Calculated properties

Compound	Symmetry	System	Functional	Remark	Result	measured
rock salt sodium fluoride (NaF)	Fm-3m	under 3 GPa pressure	PBEsol	-	coefficient of linear expansion at 300 K averaged over the three principal axes 24.28 ×10⁻⁶ K⁻¹; average Grüneisen parameter at 300 K 1.471; Cp (300 K) 45.78 J/(mol K); entropy (298.15 K) 47.68 J/(mol K)	NaF (Fm-3m) at ambient pressure: linear thermal expansion coefficient = 36 10⁻⁶/K (293 K), heat capacity = 45.79 J/(mol K) (298 K), standard entropy = 51.46 J/(mol K) (298.15 K); NaF (rock salt, Fm-3m) at ambient pressure: Grüneisen parameter = 1.514 (single crystal, 295 K, from expansion, bulk modulus and heat capacity)
Sr3CaS4	Pm-3m	-	PET-OMAD-S (machine-learned potential)	-	coefficient of linear expansion at 300 K averaged over the three principal axes 14.70 ×10⁻⁶ K⁻¹; average Grüneisen parameter at 300 K 1.546; Cp (300 K) 192.40 J/(mol K); entropy (298.15 K) 266.48 J/(mol K)	-
Na (sodium)	Im-3m	initial structure: BCC	LDA	doubtful	coefficient of linear expansion at 300 K averaged over the three principal axes 56.76 ×10⁻⁶ K⁻¹; average Grüneisen parameter at 300 K 1.254; Cp (300 K) 26.42 J/(mol K); entropy (298.15 K) 48.26 J/(mol K)	linear thermal expansion coefficient = 71 10⁻⁶/K (298 K, CRC Handbook value), Grüneisen parameter = 1.2 (bcc), heat capacity = 28.24 J/(mol K) (bcc, 298 K), standard entropy = 12.2 cal/(mol K) (298 K, heat capacity integration)
ordered Sr0.5Ca0.5	P4/mmm	-	PBEsol	-	coefficient of linear expansion at 300 K averaged over the three principal axes 21.16 ×10⁻⁶ K⁻¹; average Grüneisen parameter at 300 K 1.021; Cp (300 K) 25.89 J/(mol K); entropy (298.15 K) 48.45 J/(mol K)	-
ZrSc3N4	Pm-3m	-	PBEsol	-	coefficient of linear expansion at 300 K averaged over the three principal axes 6.736 ×10⁻⁶ K⁻¹; average Grüneisen parameter at 300 K 1.682; Cp (300 K) 153.12 J/(mol K); entropy (298.15 K) 121.60 J/(mol K)	-
TaNbIr6	Fm-3m	-	PBEsol	-	coefficient of linear expansion at 300 K averaged over the three principal axes 5.846 ×10⁻⁶ K⁻¹; average Grüneisen parameter at 300 K 2.279; Cp (300 K) 194.56 J/(mol K); entropy (298.15 K) 268.80 J/(mol K)	-
InGa3Sb4	P-43m	-	PBEsol	-	coefficient of linear expansion at 300 K averaged over the three principal axes 6.540 ×10⁻⁶ K⁻¹; average Grüneisen parameter at 300 K 0.725; Cp (300 K) 192.16 J/(mol K); entropy (298.15 K) 322.08 J/(mol K)	-
Ag (silver)	Fm-3m	under 3 GPa pressure	PBEsol	-	coefficient of linear expansion at 300 K averaged over the three principal axes 14.23 ×10⁻⁶ K⁻¹; average Grüneisen parameter at 300 K 2.368; Cp (300 K) 25.06 J/(mol K); entropy (298.15 K) 39.82 J/(mol K)	Ag (Fm-3m) at ambient pressure: linear thermal expansion coefficient = 19.5 10⁻⁶/K, Grüneisen parameter = 2.4 (300 K, nominal value), standard entropy = 42.6 J/(mol K) (298.15 K, evaluated compilation); Ag (fcc, Fm-3m) at ambient pressure: heat capacity = 25.3 J/(mol K) (298 K)
Al (aluminum)	I4/mmm	-	PBEsol	-	coefficient of linear expansion at 300 K averaged over the three principal axes 19.45 ×10⁻⁶ K⁻¹; average Grüneisen parameter at 300 K 2.029; Cp (300 K) 23.85 J/(mol K); entropy (298.15 K) 26.88 J/(mol K)	Al (Fm-3m): Grüneisen parameter = 2.13 (at normal volume (V/V0 = 1)), standard entropy = 28.33 J/(mol K) (298.15 K); Al (fcc, Fm-3m): linear thermal expansion coefficient = 23.5 10⁻⁶/K (273 to 373 K); Al (phase not stated): heat capacity = 5.83 cal/(mol K) (273 to 373 K, mean between 0 and 100 C)
Cd4SeS3	P-43m	-	PET-OMAD-S (machine-learned potential)	-	coefficient of linear expansion at 300 K averaged over the three principal axes 3.851 ×10⁻⁶ K⁻¹; average Grüneisen parameter at 300 K 0.441; Cp (300 K) 187.68 J/(mol K); entropy (298.15 K) 306.24 J/(mol K)	-
HfAlB4	Pmmm	-	PET-OMAD-S (machine-learned potential)	-	coefficient of linear expansion at 300 K averaged over the three principal axes 7.412 ×10⁻⁶ K⁻¹; average Grüneisen parameter at 300 K 1.625; Cp (300 K) 98.34 J/(mol K); entropy (298.15 K) 83.82 J/(mol K)	-
ordered Zr0.25Ti0.75C	Pm-3m	-	PBEsol	-	coefficient of linear expansion at 300 K averaged over the three principal axes 6.018 ×10⁻⁶ K⁻¹; average Grüneisen parameter at 300 K 1.645; Cp (300 K) 35.90 J/(mol K); entropy (298.15 K) 27.26 J/(mol K)	-
La4PSe3	Pm-3m	-	PBEsol	-	coefficient of linear expansion at 300 K averaged over the three principal axes 10.04 ×10⁻⁶ K⁻¹; average Grüneisen parameter at 300 K 1.606; Cp (300 K) 197.20 J/(mol K); entropy (298.15 K) 302.32 J/(mol K)	-
PtAu	P4/mmm	-	PBEsol	-	coefficient of linear expansion at 300 K averaged over the three principal axes 10.58 ×10⁻⁶ K⁻¹; average Grüneisen parameter at 300 K 2.781; Cp (300 K) 51.16 J/(mol K); entropy (298.15 K) 87.42 J/(mol K)	-
B1 lead selenide (PbSe)	-	under 2 GPa pressure	PBEsol	-	coefficient of linear expansion at 300 K averaged over the three principal axes 14.17 ×10⁻⁶ K⁻¹; average Grüneisen parameter at 300 K 1.796; Cp (300 K) 50.12 J/(mol K); entropy (298.15 K) 97.22 J/(mol K)	PbSe (Fm-3m) at ambient pressure: linear thermal expansion coefficient = 19.4 10⁻⁶/K (298 K), heat capacity = 50.2 J/(mol K) (298.15 K, evaluated compilation), standard entropy = 102.5 J/(mol K) (298 K); PbSe (NaCl type, Fm-3m) at ambient pressure: Grüneisen parameter = 1.65
rutile-type silica (SiO2)	-	-	PBEsol	-	coefficient of linear expansion at 300 K averaged over the three principal axes 4.189 ×10⁻⁶ K⁻¹; average Grüneisen parameter at 300 K 1.220; Cp (300 K) 42.36 J/(mol K); entropy (298.15 K) 24.771 J/(mol K)	linear thermal expansion coefficient = 8 10⁻⁶/K (stishovite, along a, 291 to 773 K), Grüneisen parameter = 1.57 (stishovite, polycrystal, 298 K, ultrasonic pulse), heat capacity = 43.23 J/(mol K) (stishovite, 298 K), standard entropy = 24 J/(mol K) (polycrystal, 298.15 K, thermal relaxation calorimetry)
ordered CaTe0.75Se0.25	Pm-3m	-	PET-OMAD-S (machine-learned potential)	-	coefficient of linear expansion at 300 K averaged over the three principal axes 21.97 ×10⁻⁶ K⁻¹; average Grüneisen parameter at 300 K 1.905; Cp (300 K) 49.90 J/(mol K); entropy (298.15 K) 79.42 J/(mol K)	-
rock salt yttrium arsenide (YAs)	Fm-3m	-	PBEsol	-	coefficient of linear expansion at 300 K averaged over the three principal axes 10.09 ×10⁻⁶ K⁻¹; average Grüneisen parameter at 300 K 1.514; Cp (300 K) 48.32 J/(mol K); entropy (298.15 K) 67.30 J/(mol K)	-
half-Heusler ScPdSb	F-43m	-	PBEsol	-	coefficient of linear expansion at 300 K averaged over the three principal axes 9.560 ×10⁻⁶ K⁻¹; average Grüneisen parameter at 300 K 1.699; Cp (300 K) 71.85 J/(mol K); entropy (298.15 K) 100.77 J/(mol K)	-
ordered Sc0.5Al0.5N	P4/mmm	-	PET-OMAD-S (machine-learned potential)	-	coefficient of linear expansion at 300 K averaged over the three principal axes 13.79 ×10⁻⁶ K⁻¹; average Grüneisen parameter at 300 K 2.764; Cp (300 K) 38.28 J/(mol K); entropy (298.15 K) 31.16 J/(mol K)	-
sphalerite zinc selenide (ZnSe)	-	-	PBEsol	-	coefficient of linear expansion at 300 K averaged over the three principal axes 7.044 ×10⁻⁶ K⁻¹; average Grüneisen parameter at 300 K 0.791; Cp (300 K) 47.50 J/(mol K); entropy (298.15 K) 72.46 J/(mol K)	linear thermal expansion coefficient = 7.1 10⁻⁶/K (300 K), Grüneisen parameter = 0.75 (high-temperature value, thermal expansion), heat capacity = 49 J/(mol K) (polycrystal, CVD), standard entropy = 16.8 cal/(mol K) (298 K)
Nb2VB6	R-3m	-	PET-OMAD-S (machine-learned potential)	-	coefficient of linear expansion at 300 K averaged over the three principal axes 6.067 ×10⁻⁶ K⁻¹; average Grüneisen parameter at 300 K 1.425; Cp (300 K) 146.88 J/(mol K); entropy (298.15 K) 115.56 J/(mol K)	-
YGa2	P6/mmm	-	PBEsol	-	coefficient of linear expansion at 300 K averaged over the three principal axes 12.92 ×10⁻⁶ K⁻¹; CTE perpendicular to c at 300 K 11.54 ×10⁻⁶ K⁻¹; αc at 300 K 15.68 ×10⁻⁶ K⁻¹; average Grüneisen parameter at 300 K 1.508; Cp (300 K) 73.35 J/(mol K); entropy (298.15 K) 112.02 J/(mol K)	-
CSi7	P3m1	-	PBEsol	doubtful: differences from other cells or methods may come from unequal k-meshes, smearings or other settings	coefficient of linear expansion at 300 K averaged over the three principal axes -0.119 ×10⁻⁶ K⁻¹; average Grüneisen parameter at 300 K -0.019; entropy (298.15 K) 166.56 J/(mol K)	-
NaI	Fm-3m	at 1.5 GPa	PET-OMAD-S (machine-learned potential)	-	coefficient of linear expansion at 300 K averaged over the three principal axes 31.09 ×10⁻⁶ K⁻¹; average Grüneisen parameter at 300 K 1.621; Cp (300 K) 50.90 J/(mol K); entropy (298.15 K) 92.66 J/(mol K)	NaI (Fm-3m) at ambient pressure: Grüneisen parameter = 1.71 (283 K), heat capacity = 52.1 J/(mol K) (298 K), standard entropy = 98.53 J/(mol K) (298 K); NaI (NaCl type, Fm-3m) at ambient pressure: linear thermal expansion coefficient = 48 10⁻⁶/K
ordered ScSe0.25S0.75	Pm-3m	-	PBEsol	-	coefficient of linear expansion at 300 K averaged over the three principal axes 13.31 ×10⁻⁶ K⁻¹; average Grüneisen parameter at 300 K 1.945; Cp (300 K) 47.24 J/(mol K); entropy (298.15 K) 57.18 J/(mol K)	-
α-germanium (Ge)	-	-	PBE	-	coefficient of linear expansion at 300 K averaged over the three principal axes 7.369 ×10⁻⁶ K⁻¹; average Grüneisen parameter at 300 K 0.814; Cp (300 K) 23.41 J/(mol K); entropy (298.15 K) 33.06 J/(mol K)	linear thermal expansion coefficient = 6 10⁻⁶/K (diamond cubic, 300 K), Grüneisen parameter = 0.77 (diamond), heat capacity = 22.5 J/(mol K) (diamond, 273 to 373 K), standard entropy = 31.09 J/(mol K) (298.15 K, evaluated compilation)
ordered MgTe0.75Se0.25	Cm	-	PET-OMAD-S (machine-learned potential)	-	coefficient of linear expansion at 300 K averaged over the three principal axes 5.865 ×10⁻⁶ K⁻¹; average Grüneisen parameter at 300 K 0.522; Cp (300 K) 46.96 J/(mol K); entropy (298.15 K) 76.42 J/(mol K)	-
NaScS2	R-3m	-	PET-OMAD-S (machine-learned potential)	-	coefficient of linear expansion at 300 K averaged over the three principal axes 17.13 ×10⁻⁶ K⁻¹; average Grüneisen parameter at 300 K 1.383; Cp (300 K) 93.48 J/(mol K); entropy (298.15 K) 111.88 J/(mol K)	-
Ca3PbS4	Pm-3m	-	PET-OMAD-S (machine-learned potential)	-	coefficient of linear expansion at 300 K averaged over the three principal axes 13.80 ×10⁻⁶ K⁻¹; average Grüneisen parameter at 300 K 1.450; Cp (300 K) 191.12 J/(mol K); entropy (298.15 K) 262.48 J/(mol K)	-
rhombohedral potassium niobate (KNbO3)	-	-	PBEsol	-	coefficient of linear expansion at 300 K averaged over the three principal axes 4.468 ×10⁻⁶ K⁻¹; average Grüneisen parameter at 300 K 0.698; Cp (300 K) 100.60 J/(mol K); entropy (298.15 K) 103.75 J/(mol K)	KNbO3 (phase not stated): linear thermal expansion coefficient = 6 10⁻⁶/K (273 to 473 K, mean linear coefficient)
B2 ZrRu	Pm-3m	-	PBEsol	-	coefficient of linear expansion at 300 K averaged over the three principal axes 6.416 ×10⁻⁶ K⁻¹; average Grüneisen parameter at 300 K 1.645; Cp (300 K) 47.94 J/(mol K); entropy (298.15 K) 63.36 J/(mol K)	-